First-principles data

Q: What does LAK give for PbCoF4 in C2/m (remark: doubtful)?
A: The hole mass (harmonic mean over directions) is 4.407 m_e.

Task: estimate the SevenNet-0 (machine-learned potential) result for Pb6CdSnSe8 in P2/m.
Answer: bulk modulus 43 GPa

Q: What does r2SCAN give for Al3O3N in R-3m (absolute temperature 300 K)?
A: The frequency below which heat is carried in 100 nm grains (50%) is 193 cm-1 and the frequency below which heat is carried in 100 nm grains (90%) is 425 cm-1.

Task: estimate the r2SCAN+U result for Tl2CuCl3F in Immm.
Answer: sizes of spin moments (with spin-orbit coupling, Cu) 0.70 μB

Q: What does HSE06+D3 give for LuAlTe3 in Cmc21?
A: The volume is 31.4 Å³ per atom.

Task: estimate the r2SCAN+rVV10 result for BiSb2Te3 in P-3m1.
Answer: energy of formation -0.16 eV per atom

Q: What does r2SCAN+rVV10 give for ZnGa2Te2S2 in C2?
A: The gap slope with pressure is 4.3 meV/GPa, the calculated gap slope with log volume is -0.19 eV, the calculated least direct gap slope with log volume is -1.35 eV and the hydrostatic bulk modulus is 44.3 GPa.

Task: estimate the r2SCAN with HSE06 band edges result for molybdenum-site iron in triclinic silver dimolybdate (crystallographic site 2i, (x, y, z) = (0.33, 0.32, 0.75)).
Answer: transition level above valence band (-1/-2) 2.07 eV and transition level above valence band (-2/-3) 2.45 eV

Q: What does r2SCAN give for Ba2MgAu in P4/mmm?
A: The unscreened plasma energy of free electrons is 4.15 eV, the least unscreened plasma energy over polarisations is 4.05 eV, the lowest plasmon is 8.38 eV, the sunlight absorbed by an opaque piece is 43 %, the daylight through a 10 nm film is 36 % and the width of hyperbolic range is 0.00 eV.

Task: estimate the r2SCAN result for Mo3WN4 in P-6m2 (-0.8% [11-20] uniaxial strain) (remark: without LO-TO splitting).
Answer: top optical phonon 602 cm⁻¹

Q: What does HSE06 give for a neutral Mn vacancy in Sr2MnFeO6 in P4/mmm (40-atom cell)?
A: The density of states within about 0.4 eV of the Fermi level is 0.097 states/eV per atom, the spin polarisation near the Fermi level is 30.99 %, the net spin moment of the cell is 21 μB and the largest spin moment on one atom is 3.531 μB.

Q: What does r2SCAN+rVV10 with HSE06 band edges give for a Cu2O(110)/Ba3In2O6(001) junction?
A: The valence offset (film less substrate) is 1.27 eV and the conduction offset (film less substrate) is 1.11 eV.

Q: What does r2SCAN give for Cu2AuGeSe4 in I-42m?
A: The absorption of a small sphere in water (400 to 700 nm) is 12 μm²/μm³ and the absorption of a small sphere in water (700 to 1350 nm) is 11 μm²/μm³.

Task: estimate the PBEsol result for In5P2As3 in I-4m2 (same cell size and shape as In5P2Sb3).
Answer: lowest optical phonon at the zone centre (negative if imaginary) 44.27 cm⁻¹

Q: What does HSE06 give for interstitial Cl in amorphous AlN (mean over sites) (remark: this method missed its lab check in oxides; a learned potential made the glass)?
A: The vertical level above valence band (charge 0 to -1) is 2.81 eV and the vertical level below conduction band (charge 0 to -1) is 0.73 eV.

Q: What does r2SCAN+rVV10 give for UB2O6 (uranyl metaborate) in C2/c (absolute temperature 300 K)?
A: The median speed (heat carriers) is 3.5 km/s.

Q: What does r2SCAN give for Hf4Co2NiIr in Pmm2?
A: The calculated band gap is 0.00 eV.

Q: What does r2SCAN+rVV10 give for Ca6ZrSe8 in Fm-3m (absolute temperature 600 K)?
A: The lattice thermal conductivity is 2.4 W/(m K), the isotopically pure lattice thermal conductivity is 2.4 W/(m K), the lattice thermal conductivity in 100 nm grains is 1.9 W/(m K), the lattice thermal diffusivity is 1.6 mm²/s, the isochoric heat capacity is 1.52 MJ/(m³ K) and the heat capacity weighted anharmonic linewidth percent of frequency is 2.8.

Q: What does r2SCAN give for TiMnPd14 in P4/mmm?
A: The net moment is 0.35 μB per atom.

Q: What does MACE-MPA-0 (machine-learned potential) give for NiPt2AgAl4 in Pmmm (remark: doubtful: it relaxed to a cell whose proportions differ from the given one's by over 8%)?
A: The energy of formation is -0.62 eV per atom.

Q: What does r2SCAN shifted to the HSE06 gap give for MgInVS4 in Imma?
A: The refractive index at long wavelengths is 2.47, the electronic permittivity is 6.09, the refractive index at 589 nm is 2.86, the birefringence at long wavelengths is 0.212, the birefringence at 589 nm is 0.765 and the onset of direct absorption at 1 per μm is 1.98 eV.

Q: What does r2SCAN give for NiPd3 in I4/mmm?
A: The magnetisation is 0.42 T and the spin polarisation at Fermi level is -65 %.

In the lab, In2Si2O7 (C2/m) shows a volume of 11.89 Å³/atom (300 K, diffraction).
Q: What does PET-OMAD-S (machine-learned potential) give for In2Si2O7 (indium disilicate) in Fd-3m?
A: The volume is 9.6 Å³ per atom.

Q: What does PBEsol give for Cd6PtAg in Amm2 (remark: doubtful: it relaxed to a cell whose proportions differ from the given one's by over 8%)?
A: The lowest optical phonon at the zone centre (negative if imaginary) is 25.03 cm⁻¹.